Calculated properties

Formula, Symmetry, System, Functional, Volume [Å³ per atom], observed
BaMg₂Sb₂, "P-3m1, #164", under 4.5 GPa pressure, GGA-PBEsol, 28.8, BaMg2Sb2 (P-3m1) at ambient pressure: volume = 31.92 Å³/atom (diffraction)
B1 PbTe, -, -, optB88-vdW, 35.8, "volume = 33.36 Å³/atom (120 K, diffraction)"
MoGeSi, "P4/nmm, #129", -, GGA-PBEsol, 14.1, -
InAl₂BN₄, "P-42m, #111", under uniaxial strain of -1% in the [001] direction, PET-MAD-S 1.6 (machine-learned potential), 10.2, -
ordered Si₀.₅Ge₀.₂₅Sn₀.₂₅, "Fmm2, #42", -, GGA-PBEsol, 25.2, -
NaNCO, R3m, +1% biaxial strain in the (0001) plane, SevenNet-0 (machine-learned potential), 15.0, unstrained NaNCO (R3m): volume = 13.93 Å³/atom (diffraction)
LaAgSb₂, "P4/nmm, #129", -, PET-OMAD-S (machine-learned potential), 25.5, -
BaCrO₃, "P6₃/mmc, #194", -, r²SCAN+U, 13.7, -
CsKAu, "Pnma, #62", -, LDA, 37.2, -
TiAgAl, "I4mm, #107", -, GGA-PBE, 16.6, -
rock-salt HfC, -, -, GGA-PBE, 12.6, -
Cd₂TeI₂, "I-4m2, #119", -, r²SCAN+rVV10, 38.6, -
CsRb2Rh, Fm-3m, -, r²SCAN, 37.4, -
zavaritskite (BiOF), -, -, r²SCAN+D4, 14.4, volume = 14.66 Å³/atom (diffraction)
Ti₃FeB₅, "Amm2, #38", -, r²SCAN, 9.3, -
BaAg₂SnS₄, "I222, #23", -, HSE, 25.7, volume = 24.78 Å³/atom (diffraction)